Simulation summary

At the DFT-PBEsol level, TiAg3 [#123] shows a resistivity at 300 K of 20 μΩ cm.
At the r2SCAN+U level, Ca4MnO5 [#71] shows a density of 3.72 g/cm³ and an energy above competing phases of 16 meV/atom.
At the AM05 level, substitutional N on the C site (next to 3 Si and 1 V) in Ta2VSi3C6 [#156] (16.7% N doping) shows a density of states within about 0.4 eV of the Fermi level of 0.422 states/eV per atom, a spin polarisation near the Fermi level of 12.98 %, a net spin moment of the cell of 0.438 μB and a largest spin moment on one atom of 0.338 μB.
According to MACE-MPA-0 (machine-learned potential), cubic boron arsenide has a volume of 14 Å³ per atom. As measured, it has a volume of 13.63 Å³/atom (diffraction).
At the optB86b-vdW level, CaF2-type PtGa2 shows a computed band gap of 0.0 eV. In experiments on it, the band gap is 0 eV (CaF2 type, a metal, no gap).
According to r2SCAN+rVV10, cesium lead trifluoride [#38] has a net magnetic moment of 0.0 μB per atom.
At the PBEsol with Hubbard-I f levels level, SmPtSb [P63mc] shows a computed gap in the Hubbard-I limit, where it is zero or a 4f level sets it of 0.0 eV.
At the DFT-r2SCAN level, InHBr2 [#71] shows a computed least direct gap of 2.88 eV.
According to DFT-r2SCAN, NaLi2AlH6 [P21] has a density of 1.28 g/cm³, an energy above competing phases of 18 meV/atom and a cohesive energy of 2.49 eV/atom.
At the DFT-r2SCAN level, LiBaSn3 [Cmcm] shows a computed band gap of 0.0 eV.
At the DFT-r2SCAN level, BaMgSbH [#129] shows an energy above competing phases of 22 meV/atom.
At the r2SCAN+U level, In3Cr4F12 [#166] shows a net magnetic moment of 0.8 μB per atom.
According to DFT-PBEsol, PdAl2 [#225] (wavelength: 633, thickness: 10) has a least plasma energy over polarisations of 8.37 eV, a ratio of the second-greatest to the greatest of the three principal plasma energies of 1, a width of the clear window above the lowest plasmon of 0.00 eV, a reflectance at 633 nm of 90 %, a plasmonic quality −ε1/ε2 at 633 nm of 4.55 and a lightness L* of 91.
At the the learned potential PET-MAD, at its own relaxed structure and not DFT's level, Hg3Zn4 [#166] shows a volume in a learned potential, at its own relaxed structure of 19.80 Å³ per atom, a formation energy in a learned potential, at its own relaxed structures of 0.055 eV per atom and an energy above rivals in a learned potential, at its own relaxed structures of 55 meV per atom.
According to DFT-PBEsol, rock-salt zinc(II) oxide [#225] has a shear modulus (Hill average) of 69.27 GPa, a Young's modulus (Hill average) of 185.0 GPa, an elastic constant C11 of 257.5 GPa, an elastic constant C12 of 152.0 GPa and an elastic constant C44 of 83.13 GPa. In experiments on ZnO (P63mc), the Young's modulus is 123 GPa. In experiments on ZnO (wurtzite, P63mc), the shear modulus is 44 GPa (ceramic).
According to DFT-HSE06, potassium disulfate [#1] has a net magnetic moment of 0.0 μB per atom.
At the DFT-PBEsol level, CsCl-type cobalt aluminide (under biaxial strain of -1.6% in the (001) plane) (remark: doubtful) shows a resistivity times mean free path, ρλ (along c) of 10.80 10⁻¹⁶ Ω m².
At the PET-MAD-S 1.6+D3(BJ) (machine-learned potential) level, wurtzite AlN [P63mc] (+1% biaxial strain in the (0001) plane) shows a volume of 10 Å³ per atom. When unstrained AlN (P63mc) is measured, the volume is 10.43 Å³/atom (diffraction).
According to rev-vdW-DF2, Cu5Te3 [#166] has a density of 7.72 g/cm³ and a states at Fermi level of 0.446 per eV per atom.
At the DFT-r2SCAN level, SrCu2As2 [#129] shows a share of sunlight that a flat surface absorbs of 49 %, a plasmonic quality −ε1/ε2 at 800 nm of 0.84, a reflectance at 800 nm of 55 %, a transmittance of daylight through a film 10 nm thick of 56 % and a contrast of the reflectance between polarisations at 800 nm of 52 points.
At the DFT-r2SCAN level, LiLaTiO4 [#129] shows a density of 4.98 g/cm³, an energy above competing phases of 23 meV/atom and a cohesive energy of 6.39 eV/atom.
At the DFT-r2SCAN level, Ba2Cu3TaO6 [#193] shows a formation energy of -2.2 eV per atom.
At the DFT-HSE06 level, IrSi3P3 [#8] shows a computed least direct gap of 2.53 eV. In the lab, it shows a smallest direct gap of 1.8 eV (powder, diffuse reflectance).
At the SevenNet-0 (machine-learned potential) level, HfWN [P31m] (+1.6% biaxial strain in the (11-20) plane) shows an energy relative to the unstrained cell of 6.684 meV/atom and a mean in-plane stress, positive in tension of 4.792 GPa.
At the r2SCANh level, LiLaOS [#129] shows a computed band gap of 4.3 eV.
At the PET-OMat-S (machine-learned potential) level, Mn2NiCo [#25] shows a volume of 11 Å³ per atom.
According to DFT-r2SCAN, YFe4Co [#187] has a net magnetic moment of 1.9 μB per atom.
At the DFT-r2SCAN level, Ag2PdBr6 [#70] shows a density of 5.44 g/cm³ and a cohesive energy of 2.36 eV/atom.
At the r2SCAN+rVV10 level, TlLaZrS6 [#47] shows a density of 4.78 g/cm³, an energy above competing phases of 74 meV/atom and a cohesive energy of 4.82 eV/atom.
According to DFT-r2SCAN, Ca4Ni7In6 [#229] has a density of 6.51 g/cm³, an energy above competing phases of 163 meV/atom, a cohesive energy of 3.44 eV/atom and a states at Fermi level of 0.47 per eV per atom.
According to r2SCAN+U+rVV10, Mn2O3 [C2/c] has a largest atomic moment of 3.28 μB and a lead of parallel spins over the best other order of -16.9 meV per magnetic atom. When Mn2O3 (Pbca) is measured, the ordered moment is 3.3 μB (for Mn, 2 K, neutron powder diffraction).
At the DFT-PBEsol level, NaInO2 [R-3m] (remark: doubtful) shows a hole mass (harmonic mean over directions) of 1.442 m_e.